Calculated properties

When molybdenum tetraboride in P63/mmc, No. 194 is calculated with GGA-PBEsol, the mean atomic volume is 8.1 Å³/atom.

When Al2In2N3As in Pm, No. 6 is calculated with HSE06, the mean atomic volume is 15.2 Å³/atom.

When Ru5ZrSc2B2 in P4/mbm, No. 127 is calculated with r²SCAN, the mean atomic volume is 13.9 Å³/atom.

When CoIr2Ru2 in R3m, No. 160 is calculated with MACE-MPA-0 (machine-learned potential), the mean atomic volume is 13.7 Å³/atom.

When Li3At2Cl in Imm2, No. 44 is calculated with r²SCAN+rVV10, the mean atomic volume is 29.6 Å³/atom.

We ran r²SCAN on Ir2HgO6 in C2/m, No. 12 and found that its mean atomic volume is 12.7 Å³/atom.

We ran r²SCAN+D4 on 1T-titanium ditelluride in P-3m1, No. 164 and found that its mean atomic volume is 27.7 Å³/atom. When it is measured, the volume is 26.76 Å³/atom (diffraction).

When Zn4ScLa3 in P4/mmm, No. 123 is calculated with r²SCAN, the mean atomic volume is 24.2 Å³/atom.

We ran r²SCAN on In4AuBa5 in P4/mmm, No. 123 and found that its mean atomic volume is 37.2 Å³/atom.

When r-BN in R3m is calculated with GFN1-xTB (tight binding), the mean atomic volume is 9.2 Å³/atom. When BN (F-43m) is measured, the volume is 5.91 Å³/atom (diffraction).

We ran r²SCAN+U on double perovskite In2MnNiO6 and found that its mean atomic volume is 10.4 Å³/atom.

When ZrTa2SiC4 in R3m is calculated with SevenNet-l3i5 (machine-learned potential), the mean atomic volume is 11.2 Å³/atom.